Computed values

DFT-HSE06 run on LiBO2 (P21/c) finished: theoretical band gap = 7.46 eV [measured: optical gap = 7.56 eV (vacuum-UV transmission cutoff)]
DFT-HSE06 run on triclinic platinum gold fluoride PtAu₂F₈ (P1̄, triclinic) finished: theoretical band gap = 1.36 eV
DFT-r2SCAN run on tetragonal Fe-Rh-Ir compound FeRh₂Ir (I4̄m2, tetragonal) finished: theoretical band gap = 0.00 eV
DFT-HSE06 run on rhombohedral europium copper selenide EuCu₃Se₃ (R3̄, rhombohedral) finished: theoretical band gap = 0.00 eV
GW (G₀W₀@r2SCAN) run on C20H24N4O10 (P-1) finished: theoretical band gap = 4.26 eV
DFT-HSE06 run on cubic magnesium zinc oxide Mg₃₁ZnO₃₂ (Pm3̄m, cubic) finished: theoretical band gap = 6.32 eV
PBEsol+DMFT run on tetragonal V-Pt compound VPt (P4/mmm, tetragonal) finished: theoretical band gap = 0.00 eV
r2SCAN0 run on monoclinic ordered Sc₀.₅Al₀.₅N (C2/m, monoclinic), in the unit cell of GaAlN₂ finished: theoretical band gap = 2.66 eV
DFT-HSE06 run on orthorhombic Cs-Ag-Bi compound Cs₃Ag₃Bi₂ (Cmce, orthorhombic) finished: theoretical band gap = 1.45 eV
DFT-HSE06 run on tetragonal francium sodium niobium oxide FrNa₂NbO₄ (I4̄2m, tetragonal) finished: theoretical band gap = 5.01 eV
mTASK run on monoclinic CuCd(SeO₃)₂ (P2₁/c, monoclinic), at the r²SCAN equilibrium geometry finished: theoretical band gap = 2.10 eV
DFT-HSE06 run on monoclinic strontium palladium oxide Sr₆Pd₅O₁₅ (C2, monoclinic) finished: theoretical band gap = 2.55 eV
rSCAN run on orthorhombic InAlBP₃ (Imm2, orthorhombic) finished: theoretical band gap = 0.80 eV
GW (G₀W₀@PBEsol) run on orthorhombic magnesium mercury sulfide Mg₂HgS₃ (Fdd2, orthorhombic), (010) surface plane, 6.1 Å slab finished: theoretical band gap = 4.27 eV
DFT-r2SCAN run on tetragonal strontium titanium bismuth oxide SrTi₂Bi₂O (P4/mmm, tetragonal) finished: theoretical band gap = 0.00 eV
vdW-DF2 run on rhombohedral Sn₄Ge₅Si₅ (R3m, rhombohedral), +2% equibiaxial strain in (0001) finished: theoretical band gap = 0.00 eV